1. NaOCN [R3m]: optB86b-vdW average volume per atom 14.1 A^3/atom [expt.: volume 13.93 Å³/atom (diffraction)]
2. Ru2B3 [P6_3/mmc]: DFT-PBE compression modulus 303 GPa
3. MnNiCaO5 [P-1]: r2SCAN+U density ρ 4.28 g cm⁻³, energy relative to competing phases 12 meV atom⁻¹
4. In2BiTe2 [R-3m]: r2SCAN+rVV10 magnetic moment per atom 0.00 Bohr magnetons per atom
5. LaOCl [P4/nmm], under an applied pressure of 1.5 GPa: DFT-PBEsol volume strain εV -1.775 %
6. CoTl8O [P4/nmm]: DFT-r2SCAN magnetic moment per atom 0.00 Bohr magnetons per atom
7. CdAuNb4 (1 1 0) surface [Cmmm]: DFT-r2SCAN E_vac − EF 4.00 eV
8. hexagonal close-packed Li: DFT-r2SCAN bulk resistivity at room temperature 9.1 μΩ-cm [expt.: Li (Im-3m): resistivity 8.55 μΩ cm (DC)]
9. ordered Cd0.5Hg0.5S0.5Te0.5 [R3m]: DFT-PBE (remark: doubtful: it includes the strain energy of another functional's geometry) enthalpy of formation -0.26 eV/atom
10. Hg [Im-3m]: DFT-r2SCAN density ρ 12.38 g cm⁻³, energy relative to competing phases -7 meV atom⁻¹, E_coh 0.47 eV/atom, electronic DOS g(EF) 0.195 per eV per atom [expt.: Hg (solid, R-3m): density 14.193 g/cm³ (234.35 K), cohesive energy 68 kJ/mol, or 0.705 eV per atom]
11. Al2BP3 [P3m1], -2.4% biaxial strain parallel to (0001): DFT-PBEsol E_strain 12.85 meV atom⁻¹, direction-averaged in-plane stress σip (positive for tension) -5.086 GPa
12. BaTh3Ir4 [Pmmn]: DFT-PBE magnetic moment per atom 0.00 Bohr magnetons per atom
13. NaMgBi [Cmc21]: DFT-r2SCAN average volume per atom 27.9 A^3/atom
14. half-Heusler NiTiSb: DFT-PBE average volume per atom 17.6 A^3/atom [expt.: volume 16.92 Å³/atom (diffraction)]
15. TcAgCl6 [C2/c]: r2SCAN+rVV10 maximum local moment m_max 1.69 Bohr magnetons, spontaneous magnetization 0.13 T, unsigned degree of spin polarisation at EF 99 %, magnetic energy difference ΔE = E_other − EFM (lowest-energy other order) 70 meV per magnetic atom
16. Sn2KSbTe [R3m]: r2SCAN+rVV10 magnetic moment per atom 0.00 Bohr magnetons per atom
17. fluorite-type Al2Pt: DFT-r2SCAN bulk resistivity at room temperature 6.9 μΩ-cm
18. AgSb5Te4 [R-3m]: r2SCAN+rVV10, from the optical spectrum Drude plasma energy ħω_p 4.41 eV
19. hcp Ag, initial structure: hcp: DFT-r2SCAN (ρλ)_ab 8.257 10⁻¹⁶ Ω m², ρλ along the c-axis 8.874 10⁻¹⁶ Ω m², energy relative to fcc 4.97 meV atom⁻¹
20. omega-phase Ti: DFT-r2SCAN lowest optical-branch frequency at the BZ center (negative for an imaginary mode) 154.9 cm-1
21. KHS [P4/nmm]: DFT-r2SCAN magnetic moment per atom 0.00 Bohr magnetons per atom
22. ordered Sc0.5In0.5N [R-3m]: PET-OMat-S (machine-learned potential) lowest optical-branch frequency at the BZ center (negative for an imaginary mode) 131.5 cm-1, orientation-averaged phonon thermal conductivity at room temperature 9.852 W/(m K), 300 K lattice thermal conductivity (LTC) transverse to the c axis 10.93 W/(m K), κL along the c axis at room temperature 7.694 W/(m K), average lattice thermal conductivity of the isotopically pure crystal at room temperature 9.859 W/(m K)
23. D022 Al3Ti: a learned potential, at 300 K with vibrations, on a structure that the potential relaxed and DFT didn't V(300 K) from an ML potential including phonons 15.92 A^3/atom
24. LaRu2P2 [I4/mmm]: DFT-r2SCAN r2SCAN product of volumetric thermal expansion coefficient and isothermal bulk modulus at room temperature 2.72 MPa/K